At the r2SCAN level, trigonal AlSiSb (P3m1, no. 156) (-3% (11-20) biaxial strain) shows a mean atomic volume of 25.3 Å³/atom.
At the r²SCAN+U level, orthorhombic AgCuRuO4 (Imma, no. 74) shows a mean atomic volume of 12.2 Å³/atom.
According to r2SCAN, monoclinic ordered Ga0.25Sc0.75N (C2/m, no. 12) has a mean atomic volume of 11.0 Å³/atom.
At the r2SCAN level, cubic PdAl2F6 (Fm-3m, no. 225) (remark: doubtful: two programs disagree under PBEsol) shows a mean atomic volume of 16.2 Å³/atom.
According to MACE-MPA-0 (machine-learned potential), rhombohedral Li2TlAsCl6 (R-3, no. 148) has a mean atomic volume of 28.0 Å³/atom.
At the HSE12s level, orthorhombic Ca2Cu2In (Immm, no. 71) shows a mean atomic volume of 23.4 Å³/atom.
At the r²SCAN+SOC level, hexagonal Ti4InSiN2 (P-6m2, no. 187) shows a mean atomic volume of 13.3 Å³/atom.
At the r2SCAN level, Pd2PtAg (Cmmm) shows a mean atomic volume of 15.4 Å³/atom.
According to r²SCAN+rVV10, monoclinic Ba2BiTaS6 (C2/m, no. 12) has a mean atomic volume of 25.9 Å³/atom.
At the PET-MAD-S 1.6 (machine-learned potential) level, tetragonal MgZrZn (P4/nmm, no. 129) (+1.2% (001) biaxial strain) (remark: doubtful: it relaxed to a cell whose proportions differ from the given one's by over 8%) shows a mean atomic volume of 19.8 Å³/atom.
At the PET-MAD (a learned potential that was trained on r²SCAN), at its own relaxed structure and not DFT's level, cubic ZrIr (Pm-3m, no. 221) shows a mean atomic volume of 18.0 Å³/atom. In experiments on ZrIr (Pm-3m), the volume is 18.26 Å³/atom (diffraction).
According to PBEsol, tetragonal Hf4N3 (I4/mmm, no. 139) has a mean atomic volume of 13.0 Å³/atom.
At the r²SCAN+U+rVV10 level, trigonal CsUVBr6 (P312, no. 149) shows a mean atomic volume of 39.6 Å³/atom.
At the r2SCAN level, Lu3BC3 (Cmcm) shows a mean atomic volume of 13.8 Å³/atom.
According to HISS, Ta6Cr2MoCo3 (Immm) has a mean atomic volume of 15.0 Å³/atom.
At the r2SCAN level, Ni2RhPd (I4/mmm) shows a mean atomic volume of 12.7 Å³/atom.
At the r2SCAN level, monoclinic Li2MnTiSe4 (P2/m, no. 10) shows a mean atomic volume of 19.3 Å³/atom.
According to r²SCAN+rVV10, rhombohedral CuGeAsTe (R3m, no. 160) has a mean atomic volume of 24.2 Å³/atom.
At the MS-PBEl level, Zr2RuPt3Si4 (P-4m2) (at 5 GPa) shows a mean atomic volume of 15.5 Å³/atom.
At the r2SCAN level, orthorhombic Pa2BeSi3 (Pmm2, no. 25) shows a mean atomic volume of 17.8 Å³/atom.
At the SevenNet-0 (machine-learned potential) level, SbGaCl6 (R-3) shows a mean atomic volume of 26.7 Å³/atom. In the lab, SbGaCl6 (P21/c) shows a volume of 29.48 Å³/atom (diffraction).
At the PET-MAD-S 1.6 (machine-learned potential) level, hexagonal Ti2ZrRuN4 (P-6m2, no. 187) (at p = 3 GPa) shows a mean atomic volume of 10.3 Å³/atom.
According to HSE06, Sc2InTe (R-3m) has a mean atomic volume of 25.0 Å³/atom.
According to r²SCAN+rVV10, RbHgI3·H2O (Cc) has a mean atomic volume of 29.2 Å³/atom.
According to r2SCAN, LiHfNiAl (F-43m) has a mean atomic volume of 14.1 Å³/atom.
At the PET-MAD-S 1.6 (machine-learned potential) level, orthorhombic Zn3HgS3Te (Pmm2, no. 25) shows a mean atomic volume of 23.1 Å³/atom.
At the r2SCAN level, tetragonal BaNiIn6 (P4/mmm, no. 123) shows a mean atomic volume of 25.7 Å³/atom.
At the WC level, Ca4SeTe3 (Cmmm) shows a mean atomic volume of 29.9 Å³/atom.
According to PBEsol, monoclinic In6NP3As2 (Pm, no. 6) has a mean atomic volume of 24.3 Å³/atom.
According to optB88-vdW, K3NaN4Cl2 (Cm) has a mean atomic volume of 21.5 Å³/atom.
At the r2SCAN level, Na2ErPuO6 (R-3) shows a mean atomic volume of 13.5 Å³/atom.
According to PBEsol, hexagonal CdAg3 (P63/mmc, no. 194) (+0.75% (0001) biaxial strain) has a mean atomic volume of 17.4 Å³/atom.